Computed values

Compound, Space group, Case, Method, Remark, Volume per atom [Å3/atom], observed
Si-III, -, external pressure of 4.5 GPa, B3PW91, -, 17.5, Si (Ia-3) at ambient pressure: volume = 18.26 Å³/atom (diffraction)
Cs4Rb2Zn2O5, "Cm, no. 8", -, DFT (r2SCAN), -, 24.4, -
NaNbF6, Fm-3m, -, DFT-PBEsol, -, 18.4, -
Y3Cu2Al7, R-3m, -, DFT (r2SCAN), -, 18.3, -
BaIr, "R-3m, no. 166", -, vdW-DF, doubtful, 36.4, -
YScAu2Si2, P3m1, -, rSCAN, -, 19.0, -
Ba2CaTe2, "P4/mbm, no. 127", -, r2SCAN+rVV10, -, 38.1, -
C16H18ClN3O2, "P-1, no. 2", -, r2SCAN+rVV10, -, 9.3, -
La2Ti3O9, "C2/m, no. 12", -, DFT (r2SCAN), -, 12.5, -
MoO2, "Pnma, no. 62", -, DFT (r2SCAN), -, 10.8, MoO2 (P21/c): volume = 10.96 Å³/atom (diffraction)
V2Hf2O7, "C2/m, no. 12", -, PET-OMat-S (machine-learned potential), -, 14.0, -
C28H32Cl2MnN8O2, P-1, -, r2SCAN+rVV10, -, 9.7, -